1. CdO in Fm-3m, -1.6% biaxial strain in the (001) plane: TM mean atomic volume 12.9 Å3/atom; vs experiment: unstrained CdO (Fm-3m): volume = 12.95 Å³/atom (diffraction)
2. NbTaGeSi3 in No. 99: DFT-r2SCAN mean atomic volume 15.0 Å3/atom
3. Na3B6O10Br in No. 62: DFT-r2SCAN mean atomic volume 11.9 Å3/atom
4. GaAg2BO4 in No. 82: N12-SX mean atomic volume 11.3 Å3/atom
5. HfPdF6 in No. 148: DFT-r2SCAN mean atomic volume 15.2 Å3/atom
6. Co6MgGe6 in No. 71: DFT-r2SCAN mean atomic volume 12.8 Å3/atom; vs experiment: Co6MgGe6 (P6/mmm): volume = 13.27 Å³/atom (diffraction)
7. Mo6CoNb2 in No. 12: DFT-PBEsol mean atomic volume 15.3 Å3/atom
8. ilmenite-type NbLiO3 in No. 148: SCAN+rVV10 mean atomic volume 10.9 Å3/atom; vs experiment: volume = 11.26 Å³/atom (diffraction)
9. FrAgCu2Se2 in C2/m: DFT-PBEsol mean atomic volume 30.7 Å3/atom
10. Bi2ZnBa2 in No. 72, uniaxially strained by -2.4% along [010]: DFT-r2SCAN mean atomic volume 37.4 Å3/atom; vs experiment: unstrained Bi2ZnBa2 (Ibam): volume = 36.96 Å³/atom (200 K, diffraction)
11. Ba3Ag3Ga in C2/m: DFT-r2SCAN mean atomic volume 33.0 Å3/atom
12. orthorhombic Co2Si: DFT-r2SCAN mean atomic volume 10.4 Å3/atom; vs experiment: volume = 10.89 Å³/atom (diffraction)
13. Ba2PN3 in No. 2: DFT-r2SCAN mean atomic volume 17.2 Å3/atom
14. InTe2 in Pa-3: rVV10 mean atomic volume 36.1 Å3/atom
15. CaMoF6 in R-3m: SevenNet-0 (machine-learned potential) mean atomic volume 13.5 Å3/atom
16. Sn6AgCuAu6 in No. 146: r²SCAN+SOC mean atomic volume 22.7 Å3/atom